Calculated properties

## ZrxW1−xS2 (x = 0.762) (P-3m1, No. 164), disordered solid solution
r²SCAN+rVV10 results
volume: 21.7 A^3/atom

## tetragonal Rb2FeF5 (P4/mmm, No. 123), -1.5% axial strain in the [001] direction
DFT-r2SCAN results
volume: 18.8 A^3/atom
experimental value: unstrained Rb2FeF5 (Pnma): volume = 16.48 Å³/atom (diffraction)

## C6H10INO2 (P-1), at 8 GPa
r²SCAN+D3(BJ) results
volume: 7.6 A^3/atom
experimental value: C6H10INO2 (P-1) at ambient pressure: volume = 10.57 Å³/atom (293 K, diffraction)

## tetragonal SrIrCuSi2 (I-4m2, No. 119)
DFT-r2SCAN results
volume: 17.6 A^3/atom

## tetragonal Ba2AuAg3Ge4 (P-4m2, No. 115)
PET-OMat-S (machine-learned potential) results
volume: 23.8 A^3/atom

## monoclinic Sr2TiMoO6 (C2/m, No. 12)
r²SCAN+U results
volume: 12.4 A^3/atom

## tetragonal Ca2Pt4ZnSb3 (P-4m2, No. 115)
DFT-r2SCAN results
volume: 21.5 A^3/atom

## trigonal MgNb2O6 (P-31m, No. 162)
vdW-DF3-opt1 results
volume: 11.5 A^3/atom
experimental value: MgNb2O6 (Pbcn): volume = 11.31 Å³/atom (diffraction)

## orthorhombic BaLa2TiO5 (Immm, No. 71)
r²SCAN+U results
volume: 15.7 A^3/atom

## monoclinic C15H22N2 (P21, No. 4)
r²SCAN+rVV10 results
volume: 8.4 A^3/atom

## cubic LuPd2Sn (Fm-3m, No. 225)
MACE-MPA-0 (machine-learned potential) results
volume: 18.8 A^3/atom
experimental value: volume = 18.34 Å³/atom (diffraction)

## triclinic C7H5Br2NO2 (P-1, No. 2)
r²SCAN+D3(BJ) results
volume: 12.0 A^3/atom
experimental value: volume = 12.35 Å³/atom (293 K, diffraction)